Calculated properties

According to r²SCAN, ZrCrB4 (Pbam) has a bulk modulus B of 247 GPa. According to r²SCAN, MgPd2Zn2 (C2/m) has a bulk modulus B of 113 GPa. At the r²SCAN level, Ni2PdCu9 (P4/mmm) shows a bulk modulus B of 175 GPa. According to r²SCAN, Ba3In2O5Se (P4/mmm) has a bulk modulus B of 81 GPa. At the MACE-MPA-0+D3(BJ) (machine-learned potential) level, Li2Zn2AsP (Cm) shows a bulk modulus B of 74 GPa. According to r²SCAN, HoMn6Ge6 (P6/mmm) has a bulk modulus B of 135 GPa. At the r²SCAN level, Mn6Ni16As7 (Fm-3m) shows a bulk modulus B of 172 GPa. At the r²SCAN level, Sc4Co2Pd (R-3m) shows a bulk modulus B of 83 GPa. At the HSE12 level, ScCu2Ga (P4/mmm) shows a bulk modulus B of 93 GPa. At the r²SCAN level, Lu2Ta3N4 (I4/mmm) shows a bulk modulus B of 244 GPa. At the r²SCAN level, CaPd2Zn3 (P6/mmm) shows a bulk modulus B of 97 GPa. At the r2SCAN+rVV10 level, Mg2CdS3 (Cmc21) shows a bulk modulus B of 61 GPa. According to PET-MAD-S 1.6 (machine-learned potential), HfPtPd2 (Cmcm) has a bulk modulus B of 188 GPa. At the r²SCAN level, Ga3VO7 (R3m) shows a bulk modulus B of 153 GPa. According to r²SCAN, CsKGe2H6 (Pm) (on the lattice of RbKGe2H6) has a bulk modulus B of 17 GPa. At the r²SCAN level, Ag4P3Se4 (P-1) shows a bulk modulus B of 30 GPa. At the r²SCAN level, CoIr2 (Cm) shows a bulk modulus B of 308 GPa. According to r²SCAN, BaRuV2O8 (C2/m) has a bulk modulus B of 56 GPa. According to r2SCAN+U, Sr2CoF6 (P21/c) has a bulk modulus B of 44 GPa. At the PBEsol level, Li2TlSbBr6 (R-3) shows a bulk modulus B of 15 GPa. Experiment gives CaMg(CO3)2 (R-3) a bulk modulus of 94 GPa (single crystal, single-crystal X-ray compression). At the MS2, Reuss's bound, as under hydrostatic pressure level, dolomite CaMg(CO3)2 (R-3) shows a bulk modulus B of 92 GPa. According to r²SCAN, TaNb2WCo8 (P3m1) has a bulk modulus B of 273 GPa. According to r²SCAN, SrY2Ir2 (I4/mmm) has a bulk modulus B of 82 GPa. At the r2SCAN+rVV10 level, NiPdTe2Se2 (Pm) shows a bulk modulus B of 65 GPa.